Calculated properties

Ni(111) on Nb2O5(111) (B-type pentoxide structure); r²SCAN+rVV10 with HSE06 band edges; barrier height ΦBn: 0.60 eV
I41/a ZrGeO4(001) on Fm-3m BaS(100); r²SCAN+rVV10 with HSE06 band edges; VBO (ZrGeO4 relative to BaS): -2.49 eV; CBO (ZrGeO4 relative to BaS): 0.268 eV
rock-salt BaO [Fm-3m], +3% shear strain between [001] and [110]; PBEsol; strain energy: 2.044 meV atom⁻¹; τ_shear: 1.040 GPa
SmAg2Ge2 [I4/mmm]; r2SCAN; heat of formation: -0.45 eV/atom
AgUVO6 [P21/c]; r2SCAN; average volume per atom: 14.6 Å^3/atom [observed: volume = 14.01 Å³/atom (diffraction)]
rhombohedral alumina(0001) covered by orthorhombic Ru5Si3(100); r²SCAN+rVV10 (remark: this method failed a lab check: work of separation); ideal work of separation: 1.95 J m⁻²
Mg2InPN4 [Pmn21], (230) surface, ending in MgIn (out of Mg4In2P2N4) over N, N, Mg3InP2N4 (out of Mg4In2P2N4) and N, from the bulk band edges; HSE06; surface electron affinity: 1.76 eV
InSiTe3 [C2/m], Si vacancy, in the growth that favours it most; r²SCAN+rVV10 with HSE06 band edges (remark: further charges may be stable); energy of defect formation with the Fermi level at the gap centre: 1.13 eV
BaLa2O4 [Cmcm], +0.75% uniaxial strain along [100]; PBEsol (remark: doubtful); harmonic average of the effective mass of holes over crystal directions: 1.723 m₀
K5NaCe2(SO4)6 [C2/m]; r²SCAN+U; S 3p orbital occupancy per atom: 1.2; normalized first moment of the occupied S 3p projected density of states about the VBM: -7.98 eV; O 2p orbital occupancy per atom: 4.9; normalized first moment of the occupied O 2p projected density of states about the VBM: -4.68 eV
monoclinic ordered In0.5Ga1.5O3 [Cm], vacant oxygen site (Va_O), under growth conditions most conducive to the defect, on the 2a site at (0.31, 0, 0.41); r²SCAN with HSE06 band edges (remark: further charges may be stable; The perfect crystal gains by a distortion that a defect or a carrier set off in another calculation, so it is probably unstable at 0 K, and these numbers are for the undistorted form); defect formation energy at the valence band maximum (q = +2): -4.59 eV; defect formation energy at the valence band maximum (q = 0): 1.39 eV
trigonal TiSn2S2Se4 [P3m1]; r²SCAN+D3(BJ); ρ_calc: 5.138 g/cm^3; ⟨dNN⟩: 2.600 Å; unit-cell edge length a: 3.694 Å; unit-cell parameter c: 18.19 Å; mean bond length between the Ti site and its 6 nearest neighbours: 2.536 Å
C13H18N4O2 [P-1]; r²SCAN+SOC; energy separation of the spin-split valence bands: 0.00 meV; valence-band spin-splitting strength αv: 0.00 eV Å; spin splitting of the conduction band: 0.00 meV; conduction-band spin-splitting coefficient α: 0.00 eV Å
orthorhombic Ru2Sr3Ge7 [Cmmm]; r2SCAN; free-carrier plasma frequency: 3.54 eV; root-mean-square Fermi velocity: 4.66 ×10⁵ m/s; ρλ: 19.5 ×10⁻¹⁶ Ω m²; minimum plasma frequency: 2.14 eV; max. plasma freq.: 4.24 eV; product of bulk resistivity and mean free path (ρ0λ) along the optimal axis: 13.5 ×10⁻¹⁶ Ω m²
orthorhombic CoZr3Ge2 [Pnma]; r2SCAN; heat of formation: -0.73 eV/atom
Cr3Ru [Cmcm]; r2SCAN (remark: doubtful); net magnetization: 0.47 μB per atom
orthorhombic Na3GdC3O9 [Ama2]; r2SCAN; lattice vibrational free energy at 50 K: 95 meV atom⁻¹; lattice vibrational free energy at 100 K: 94 meV atom⁻¹; lattice vibrational free energy at 200 K: 84 meV atom⁻¹; lattice vibrational free energy at 298 K: 67 meV atom⁻¹; lattice vibrational free energy at 600 K: -17 meV atom⁻¹; lattice vibrational free energy at 1000 K: -177 meV atom⁻¹
Rb2TlGaSn4 [Cc], temperature: 600, bands: hse06, carriers: holes, doping: 19; perturbation theory (r²SCAN); ε∞ (AMSET input): 29.1
tetragonal SnMgTb [I4/mmm]; r2SCAN; average Tb Bader charge: 1.39 e; average Mg Bader charge: 1.11 e; average Sn Bader charge: -2.50 e
monoclinic RhCuLiF6 [C2/c]; HSE06; calculated minimum direct energy gap: 3.47 eV
hexagonal Cm3CoAl3Ge2 [P-62m]; r2SCAN; average volume per atom: 19.9 Å^3/atom
Heusler GaNi2Hf, at the lattice parameters of TiNi2Ga; HSE06 (remark: doubtful: the cells may be in different spin or electronic states, so their differences needn't come from the stated change); density of electronic states g(E) within roughly 0.2 eV on either side of the Fermi level: 0.435 states/eV per atom
cubic AuSr2P [Fm-3m]; PBEsol; lowest optical phonon frequency at Γ (imaginary shown as negative): 74.57 1/cm; linear birefringence (e-ray index minus o-ray index): 0.000
tetragonal GaMnV [I4mm], +0.75% strain applied along the [001] axis; LDA; lowest optical phonon frequency at Γ (imaginary shown as negative): 194.9 1/cm
monoclinic Zn6Ti3Si2Ge [C2/m]; PET-MAD-S 1.6 (machine-learned potential); heat of formation: -0.35 eV/atom
LaV3O9 [P21/m]; r2SCAN; ion-clamped dielectric constant: 4.30; ionic permittivity: 9.65; refraction index: 2.07; birefringence magnitude: 0.164; R (below Eg): 0.122; αel: 21.6 Å³ per formula unit
rhombohedral TaZr3S8 [R-3m]; r²SCAN+rVV10; hyperbolic bandwidth: 0.24 eV; absorptive part ε2 of the interband dielectric function averaged from 800 to 2500 nm: 0.46
BaCoNiAs2 [I-4m2]; r2SCAN; electric field gradient (EFG) Vzz at arsenic nuclei: 1.34 ×10²¹ V/m²; EFG asymmetry parameter η at the As site: 0.35; As quadrupolar coupling magnitude: 10.1 MHz; highest-frequency As NQR line: 5.16 MHz
cubic Cu2Hf4O [Fd-3m]; r2SCAN; average atomic basin volume of hafnium from Bader analysis: 16.1 Å³; average atomic basin volume of copper from Bader analysis: 18.3 Å³; average atomic basin volume of oxygen from Bader analysis: 10.1 Å³
tetragonal SnMgEr [I4/mmm]; r2SCAN; electron population outside the atomic regions per formula unit: 0.06
hexagonal NbNaSeS [P63mc]; r2SCAN; r.m.s. amplitude of thermal vibration of S along the c-axis at T = 298 K: 0.072 Å; u_rms of S perpendicular to c at 298 K: 0.077 Å
orthorhombic ZnPt2Y [Pnma]; r2SCAN; absorptive part ε2 of the interband dielectric function averaged from 800 to 2500 nm: 30